Simulation summary

PbPSe3 (space group P21/c, monoclinic) | r2SCAN | density: 5.88 g/cm³ | energy above competing phases: -105 meV/atom | cohesive energy: 3.17 eV/atom [measured: density 6.14 g/cm³]
Pd (space group Fm-3m) | LDA | volume: 14.2 Å³ per atom [measured: volume 14.71 Å³/atom (diffraction)]
TaWSi4 (space group P4/mmm) | PBEsol | density: 9.536 g/cm³ | mean distance to the nearest neighbour: 2.630 Å | lattice constant a: 3.225 Å | lattice constant c: 7.988 Å | mean distance from the Ta site to its 10 nearest neighbours: 2.662 Å
Li3Au (space group Fm-3m, cubic) | PBEsol | energy of formation: -0.37 eV per atom
Sr3PbN (space group Pm-3m, cubic) | r2SCAN | density: 5.54 g/cm³ | energy above competing phases: -60 meV/atom | cohesive energy: 3.36 eV/atom | states at Fermi level: 0.71 per eV per atom
KPb2SbTe4 (space group P63/mmc, hexagonal) | r2SCAN+rVV10 | net moment: 0.00 μB per atom
HfTaNb2N4 (space group P4mm, tetragonal) | PBE | volume: 11.0 Å³ per atom
PbPd4Te3 (space group Imm2, orthorhombic) | r2SCAN | net moment: 0.00 μB per atom
Nd3ScTi4O14 (space group R-3m) | r2SCAN | density: 5.59 g/cm³
KCrSe (space group P4/nmm, tetragonal) | r2SCAN | density: 3.80 g/cm³ | energy above competing phases: 182 meV/atom | cohesive energy: 3.04 eV/atom | states at Fermi level: 0.04 per eV per atom
Cs2NiBr6 (space group Fm-3m, cubic) | r2SCAN+rVV10 | energy of formation: -1.16 eV per atom
InYO3 (space group P3m1, trigonal) | MACE-MPA-0 (machine-learned potential) (remark: doubtful: the cell is unstable against strain in DFT) | elastic constant C11: 207.2 GPa | elastic constant C12: 163.7 GPa | elastic constant C13: 109.0 GPa | elastic constant C33: 190.9 GPa | elastic constant C44: 55.18 GPa
chalcopyrite ZnGeP2 (space group I-42d) | PBEsol | elastic constant C13: 60.10 GPa | elastic constant C33: 130.0 GPa | elastic constant C44: 66.07 GPa | Poisson's ratio (Hill average): 0.244 | longitudinal speed of sound in a polycrystal: 5.997 km/s | transverse speed of sound in a polycrystal: 3.487 km/s
AlBAs2 (space group P-4m2), at 2 GPa | PBEsol | volume: 17.7 Å³ per atom
VGa2 (space group P6/mmm, hexagonal) | r2SCAN | density of states within about 0.2 eV of the Fermi level: 0.683 states/eV per atom | mean Fermi velocity: 2.780 10⁵ m/s
LiTlI2 (space group I4/mcm, tetragonal) | r2SCAN+rVV10 | density: 5.86 g/cm³ | energy above competing phases: 5 meV/atom | cohesive energy: 2.74 eV/atom
hollandite RbV4O8 | r2SCAN | density: 4.72 g/cm³ | energy above competing phases: 20 meV/atom | cohesive energy: 5.85 eV/atom | states at Fermi level: 0.46 per eV per atom
ScNpF8 (space group P422, tetragonal) | r2SCAN (remark: the magnetic order is undecided) | net moment: 0.20 μB per atom
MnRuAs (space group P-62m), transition: Curie | r2SCAN | energy of disordered spins above the order: 114 meV per spin | share of their size that disordered spins keep: 99 % | change of pressure as the spins disorder: 0.2 GPa
Al2TeSe4 (space group I4/m, tetragonal) | r2SCAN, of the electrons alone, at long wavelengths | birefringence: 0.638 | refractive index: 2.827
wurtzite gallium mononitride, -1.5% biaxial strain in the (0001) plane | Tersoff (force field) | energy relative to the unstrained cell: 6.898 meV/atom | mean in-plane stress, positive in tension: -6.581 GPa
Ba2Sr2Fe4O9 (space group P4/mmm, tetragonal), transition: Néel | PBE force theorem, Monte Carlo | Néel temperature by the force theorem: 877 K
FeI2F (space group P42/mmc, tetragonal) | r2SCAN+rVV10 | net moment: 0.00 μB per atom
CuRh (space group P-3m1, trigonal), on the lattice of RuRh | r2SCAN | lowest optical phonon at the zone centre (negative if imaginary): 72.70 cm⁻¹
scandium thiophosphate (ScPS4) (space group P-1, triclinic) | r2SCAN | electronic permittivity: 5.44
Rb2LiMoCl6 (space group P-6m2, hexagonal) | r2SCAN+U+rVV10 | net moment: 0.00 μB per atom
Na3Ni5O10Br2 (space group P1) | r2SCAN+U | density: 3.83 g/cm³
NiCr2Se2S2 (space group C2/m, monoclinic) | r2SCAN+rVV10 | energy of formation: -0.79 eV per atom
moissanite-6H (carborundum), +2.4% biaxial strain in the (11-20) plane | MEAM (force field) | energy relative to the unstrained cell: 17.43 meV/atom | mean in-plane stress, positive in tension: 10.96 GPa
strontium disilicide (SrSi2) (space group P6/mmm, hexagonal) | r2SCAN | energy of formation: -0.36 eV per atom [measured: SrSi2 (I41/amd): formation enthalpy -120.9 kJ/mol (298 K, Knudsen effusion mass spectrometry and weight loss)]
SrSnS2 (space group P4/mmm, tetragonal) | r2SCAN | energy of formation: -1.43 eV per atom
Eu2Pd6B (space group Fm-3m, cubic) | r2SCAN | largest atomic moment: 6.63 μB | magnetisation: 0.00 T | size of the spin polarisation at Fermi level: 0.0 % | lead of parallel spins over the best other order: -8 meV per magnetic atom